{"formula": "NdTaO4", "sg": "C2/c, No. 15", "case": "absolute temperature 300 K", "xc": "r2SCAN", "cubic anharmonic force as a percentage of the harmonic force at classical thermal displacements": 14, "percent of heat-carrying phonon scattering due to four-phonon processes": 7, "tunnelling contribution as a percentage of thermal conductivity": 8}
{"formula": "U2IrC2", "sg": "I4/mmm", "xc": "r2SCAN", "average atomic basin volume of uranium from Bader analysis [Å3]": 17.0, "average atomic basin volume of iridium from Bader analysis [Å3]": 20.0, "average atomic basin volume of carbon from Bader analysis [Å3]": 11.2}
{"formula": "Sr3Ga2O6 (101)", "sg": "I4/mmm, No. 139", "case": "film thickness 7.6 Å", "xc": "HSE06", "calculated Eg [eV]": 3.1}
{"formula": "PbSn2Br6", "sg": "R-3m, No. 166", "xc": "r²SCAN+rVV10", "mean net atomic charge of Pb from Bader analysis [e]": 1.18, "mean net atomic charge of Sn from Bader analysis [e]": 1.19, "mean net atomic charge of Br from Bader analysis [e]": -0.59}
{"formula": "WNiPt2", "sg": "Pmmm, No. 47", "xc": "r2SCAN", "spectral reflectance R(λ) at 450 nm [%]": 66, "spectral reflectance R(λ) at 550 nm [%]": 63, "spectral reflectance R(λ) at 633 nm [%]": 63, "spectral reflectance R(λ) at 650 nm [%]": 63}
{"formula": "Mg2SnGeN4", "sg": "Pmn21, No. 31", "xc": "r2SCAN", "peak electromechanical coupling k² of the shear thickness mode [%]": 8.4, "maximum effective transverse piezoelectric coefficient e31,f [C/m²]": 1.09, "highest figure of merit for piezoelectric energy harvesting [GPa]": 12.5}
{"formula": "CaZnPF", "sg": "P4/nmm, No. 129", "xc": "r2SCAN", "phonon free energy at 50 K [meV per atom]": 39, "phonon free energy at 100 K [meV per atom]": 37, "phonon free energy at 200 K [meV per atom]": 22, "phonon free energy at 298 K [meV per atom]": -2, "phonon free energy at 600 K [meV per atom]": -118, "phonon free energy at 1000 K [meV per atom]": -331}
{"formula": "Zn3BeS4", "sg": "I-42m", "case": "electrons", "xc": "r²SCAN+SOC", "(S²σ/τ)_max at T = 300 K [×10¹⁰ W/(m K² s)]": 6.6, "(S²σ/τ)_max at T = 600 K [×10¹⁰ W/(m K² s)]": 24, "(S²σ/τ)_max at T = 900 K [×10¹⁰ W/(m K² s)]": 48}
{"formula": "beta-SiC", "expt.": "formation enthalpy -73.1 kJ/mol, or -0.379 eV per atom (at 298 K)", "xc": "r²SCAN+rVV10", "E_f [eV per atom]": -0.3}
{"formula": "Mg2Co3Ga", "sg": "P63/mmc", "xc": "r²SCAN+SOC", "magneto-crystalline anisotropy energy density K_MCA [MJ/m³]": 1.19, "magnetic anisotropy ΔE [meV per magnetic atom]": 0.21, "magnetocrystalline anisotropy field μ₀H_A [T]": 5.0, "κ (magnetic hardness)": 2.05, "theoretical (BH)_max [kJ/m³]": 71, "spin contribution to the magnetization [T]": 0.60}
{"formula": "Cu2GaAsSe4", "sg": "I-42m", "xc": "r2SCAN", "bandgap pressure coefficient αP [meV/GPa]": -29.2, "calculated dE_g/d ln V [eV]": 1.91, "calculated rate of change of the minimum vertical gap with the natural logarithm of volume [eV]": 0.25, "hydrostatic bulk modulus [GPa]": 65.4}
{"formula": "Zr2TiNb", "sg": "Fm-3m, No. 225", "xc": "r2SCAN", "bare conduction-electron plasma energy Ep [eV]": 5.10, "lowest plasmon energy [eV]": 9.80, "LSPR quality factor −ε′/ε″ (λ = 633 nm)": 0.16, "solar absorptance at zero transmittance [%]": 41, "luminous transmittance of a 10 nm thick film [%]": 34, "avg. Im ε_inter for λ from 800 to 2500 nm": 37}
{"formula": "Cd3IrAu2", "sg": "P4/mmm, No. 123", "xc": "PBEsol", "remark": "doubtful: it relaxed to a cell whose proportions differ from the given one's by over 8%", "lowest zone-centre optic mode frequency (negative when imaginary) [cm-1]": 47.56}
{"formula": "VAu3", "sg": "Pm-3m, No. 221", "xc": "vdW-DF-C09", "remark": "doubtful", "Hill shear modulus [GPa]": 30.44, "modulus of elasticity (Hill average) [GPa]": 85.85, "Poisson's ratio (Voigt–Reuss–Hill average)": 0.410, "aggregate compressional wave velocity VP [km s⁻¹]": 3.561, "polycrystalline transverse sound velocity [km s⁻¹]": 1.390, "Debye temperature derived from elastic moduli [K]": 182.8}
{"formula": "Y3SiTe2", "sg": "Immm", "xc": "PBEsol+SOC", "electrical resistivity along the a axis at 300 K [μΩ-cm]": 24, "b-axis resistivity at 300 K [μΩ-cm]": 21, "c-axis resistivity at 300 K [μΩ-cm]": 28}
{"formula": "LaAuSi2", "sg": "Cmcm, No. 63", "xc": "r2SCAN", "worst-axis ρ0λ [×10⁻¹⁶ Ω m²]": 21.7}
{"formula": "BaHf2O5 (010)", "sg": "C2/m, No. 12", "case": "terminated by BaHf2O5 over BaHf2O5, from the bulk band edges", "xc": "HSE06", "VBM depth below vacuum [eV]": 5.8}
{"formula": "BaPt", "sg": "P63/mmc", "case": "holes", "xc": "r²SCAN+SOC", "remark": "The undoped crystal's own electrons and holes change the coefficient by 10 μV/K or more up to 10²¹ per cm³ at 300 K, up to 10²¹ at 600 K and up to 10²¹ at 900 K, and the second set's often at heavier doping and lower temperature too. Those values, of which some even have their sign reversed, hang on the overlap, and on giving electrons and holes the same relaxation time. HSE06 gives these bands no gap", "thermoelectric power (TEP) at 300 K with doping of 1e+18 per cubic centimetre [μV K⁻¹]": -10, "thermoelectric power (TEP) at 300 K with doping of 1e+19 per cubic centimetre [μV K⁻¹]": -10, "thermoelectric power (TEP) at 300 K with doping of 1e+20 per cubic centimetre [μV K⁻¹]": -8, "thermoelectric power (TEP) at 300 K with doping of 1e+21 per cubic centimetre [μV K⁻¹]": 16}
{"formula": "CrSbI6", "sg": "C2, No. 5", "xc": "HSE06", "calculated Eg [eV]": 1.4}
{"formula": "Sr2SiS4", "sg": "P21/m, No. 11", "case": "S-site vacancy (V_{S}), Wyck. 4f, x/a = 0.01, y/b = 0.5, z/c = 0.74", "xc": "DD-RSH-CAM", "remark": "further charges may be stable; By its imaginary polar vibration the perfect crystal would distort at 0 K, and these numbers are for the undistorted form", "(2+/0) charge transition level above the VBM [eV]": 2.42, "(2+/0) charge transition level below the CBM [eV]": 2.37}
{"formula": "YSi on ZnO(10-10)", "xc": "r2SCAN", "interface energy per unit area [J/m^2]": -1.33}
{"formula": "ordered In0.8Ga0.2As (100)", "sg": "I-4, No. 82", "case": "film thickness 19.0 Å", "xc": "PBEsol", "VBM depth below vacuum [eV]": 4.7}
{"formula": "triclinic CaSi2O5", "xc": "r2SCAN", "calculated Eg [eV]": 5.9}
{"formula": "BaSr10Ca2", "sg": "Fmmm, No. 69", "xc": "r2SCAN", "absolute value of eQV_zz/h at the calcium nucleus [MHz]": 1.25, "Ca NQR frequency ν_NQR (highest line) [MHz]": 0.267}